| crystal | symmetry | case | functional | remark | result | observed |
|---|---|---|---|---|---|---|
| tetragonal Mg2P4SiSn | I-4, No. 82 | (110) slab, P termination above MgSn, from the bulk band edges | DFT-HSE06 | - | conduction band minimum below the vacuum level 3.54 eV | - |
| hexagonal In3IrRh2Y3 | P-62m, No. 189 | - | DFT-r2SCAN | - | bulk resistivity times mean free path along the axis where the product is largest 28.5 ×10⁻¹⁶ Ω m² | - |
| tetragonal GaInLi2Te4 | I-42m, No. 121 | - | DFT-r2SCAN | - | minimum optical phonon frequency ω_min at the Γ point (imaginary modes negative) 50.34 cm^-1 | - |
| tetragonal Ge2SnSr2 | P4/mbm, No. 127 | - | DFT-r2SCAN | - | zz component of the Sr electric-field-gradient tensor in its principal axis system 3.92 ×10²¹ V/m²; (Vxx − Vyy)/Vzz at the Sr site 0.11; Sr quadrupolar coupling magnitude 28.9 MHz; highest ν_NQR(Sr) 4.81 MHz; zz component of the Sn electric-field-gradient tensor in its principal axis system -21.6 ×10²¹ V/m²; (Vxx − Vyy)/Vzz at the Sn site 0.00 | - |
| MnPtSbO6 | C2/c | - | DFT-HSE06 | - | calculated direct gap Eg^dir 1.58 eV; calculated Eg (with SOC) 1.45 eV | - |
| BaGeSe2 | Pmc21 | - | r2SCAN+rVV10 | - | square root of the per-axis mean-square displacement (MSD) of Ba at 298 K 0.106 Å; square root of the per-axis mean-square displacement (MSD) of Ge at 298 K 0.125 Å; square root of the per-axis mean-square displacement (MSD) of Se at 298 K 0.116 Å | - |
| tetragonal Au4Zr | I4/m, No. 87 | - | DFT-r2SCAN | - | NN Au–Au separation 2.88 Å; distance between the nearest zirconium and gold atoms 2.93 Å | - |
| monoclinic bismuth stannate | Cc, No. 9 | - | DFT-r2SCAN | - | energy separation between the two highest valence bands 0.00 eV | - |
| monoclinic O7SeTeZn2 | P2_1, No. 4 | - | DFT-HSE06 | - | high-frequency dielectric constant 3.30; index of refraction 1.82; birefringence 0.067; sub-bandgap reflectance 0.084; optical polarizability 15.5 Å³ per formula unit | - |
| orthorhombic AuGdSnTe3 | Cmcm, No. 63 | - | r2SCAN+rVV10 | - | net magnetization 0.00 μ_B/atom | - |
| MgBe4S2Se3 | Imm2 | on the lattice of CdBe4S2Se3 | DFT-r2SCAN | without LO-TO splitting | highest Γ-point phonon frequency 595 cm^-1 | - |
| In(101) deposited on TaN(11−20) (ε-TaN structure) | - | - | r2SCAN+rVV10 | - | W_sep 1.12 J/m^2; Wad (capped at 2γ_metal) 1.03 J/m^2; θc 0 degrees; interface spacing 2.30 Å | - |
| orthorhombic AgF5Na4 | Immm, No. 71 | vacant F site (Va_F), Wyckoff position 4j (0.5, 0, 0.11) | DFT-HSE06 | further charges may be stable | transition level ε(+/0) measured from the VBM 2.31 eV; transition level ε(+/0) measured down from the CBM 1.37 eV; transition level ε(0/−) measured from the VBM 2.81 eV; transition level ε(0/−) measured down from the CBM 0.87 eV | - |
| α-lithium oxide | - | - | optB88-vdW | - | formation energy -2.07 eV/atom | formation enthalpy -143.1 kcal/mol (298.15 K) |
| orthorhombic Cu6GePt3 | Cmmm, No. 65 | - | r2SCAN+rVV10 | - | bulk modulus K 196 GPa | - |
| α-quartz silica | - | C–vacancy complex (C_Si–Va_O) | DFT-HSE06 | some electrons of C_Si(-2) may be the host's own; the host may rearrange around C_Si(-2) | complex binding energy (> 0 is attractive) for C_Si²⁻ + Va_O⁰ -> (C_Si–Va_O)²⁻ 1.62 eV | - |
| Fd-3m ScNi2(110) on Pm-3m SrTiO3(110) | - | - | r2SCAN+rVV10 with HSE06 band edges | this method failed a lab check: a barrier's change between two metals on one substrate | n-type barrier height 0.09 eV; p-type barrier height 3.24 eV | - |
| triclinic C6H12Ga4O18P6 | P-1, No. 2 | - | r2SCAN+rVV10 | - | V/N 10.7 Å3/atom | volume 10.91 Å³/atom (diffraction) |
| orthorhombic Ag3Ca4Cu | Pmm2, No. 25 | - | DFT-r2SCAN | - | imaginary part of the interband dielectric function at 3 eV 3.3; imaginary part of the interband dielectric function at 5 eV 2.5 | - |
| CdNi(TeO3)2 | P1 | - | r2SCAN+U | - | magnitude of ms(Ni) with SOC 1.71 μ_B | - |
| orthorhombic NiZn6 | Cmcm, No. 63 | - | DFT-r2SCAN | - | 3d-projected electron count per Ni site in the occupied bands 9.1; occupied Ni 3d band center relative to the Fermi level -1.98 eV; 3d-projected electron count per Zn site in the occupied bands 10; occupied Zn 3d band center relative to the Fermi level -7.65 eV | - |
| cubic Al2CuPd | Fm-3m, No. 225 | - | vdW-DF2 | - | V/N 14.8 Å3/atom | - |
| tetragonal AgNRuSr2 | P4/mmm, No. 123 | - | DFT-r2SCAN | - | zz component of the Sr electric-field-gradient tensor in its principal axis system -9.66 ×10²¹ V/m²; (Vxx − Vyy)/Vzz at the Sr site 0.34; Sr quadrupolar coupling magnitude 71.3 MHz; highest ν_NQR(Sr) 11.8 MHz; zz component of the Ru electric-field-gradient tensor in its principal axis system -21.2 ×10²¹ V/m²; (Vxx − Vyy)/Vzz at the Ru site 0.00 | - |
| monoclinic C4H5AgN2 | P2_1/c, No. 14 | - | r2SCAN+rVV10 | - | elastic stiffness constant C44 29.7 GPa; elastic stiffness constant C55 8.7 GPa; elastic stiffness constant C66 11.6 GPa; elastic stiffness constant C15 0.7 GPa; elastic stiffness constant C25 4.9 GPa; elastic stiffness constant C35 0.4 GPa | - |
| NbCoNi6 | C2/m | - | DFT-r2SCAN | - | density of states at the Fermi level 0.80 per eV per atom | - |
| SrHfO3(001)/ThO2(110) | - | - | r2SCAN+rVV10 with HSE06 band edges | - | valence band offset (SrHfO3 relative to ThO2) -0.290 eV; conduction band offset (SrHfO3 relative to ThO2) -0.579 eV | - |
| monoclinic Ag2Al4Sr3 | C2/m, No. 12 | - | DFT-r2SCAN | - | 4d-projected electron count per Ag site in the occupied bands 9.8; occupied Ag 4d band center relative to the Fermi level -5.34 eV; 3p-projected electron count per Al site in the occupied bands 2.7; occupied Al 3p band center relative to the Fermi level -1.89 eV | - |
| TaNbC | Pnma | - | DFT-r2SCAN | - | elastic stiffness constant C44 98.4 GPa; elastic stiffness constant C55 157 GPa; elastic stiffness constant C66 135 GPa | - |
| rhombohedral BaF12Fr2Zn3 | R-3m, No. 166 | - | DFT-r2SCAN | - | distance between the nearest zinc and fluorine atoms 1.88 Å; distance between the nearest barium and fluorine atoms 2.65 Å; distance between the nearest francium and fluorine atoms 2.96 Å | - |
| 1T-HfS2 | P-3m1 | - | r2SCAN+rVV10 and r2SCAN | - | Fröhlich coupling constant α for electrons 1.56; polaron binding energy for electrons 56 meV; electron polaron mass 0.92 m_e; Frohlich coupling strength for holes 1.84; binding energy of the hole polaron 69 meV; average longitudinal optical (LO) phonon energy 36 meV | - |
| monoclinic Co2NbSn2V | Pm, No. 6 | - | DFT-r2SCAN | - | electron effective mass at 2° from c* 0.44 m_e; b-axis electron effective mass 0.76 m_e; conduction-band effective mass at 2° from the a axis 0.85 m_e | - |
| orthorhombic Al4Sc3 | Immm, No. 71 | - | DFT-r2SCAN | - | shear modulus of elasticity 62.8 GPa; E 151 GPa; Poisson's ratio ν 0.20; mass density 2.99 g/cm3; bulk modulus 81.7 GPa; universal elastic anisotropy index 0.42 | - |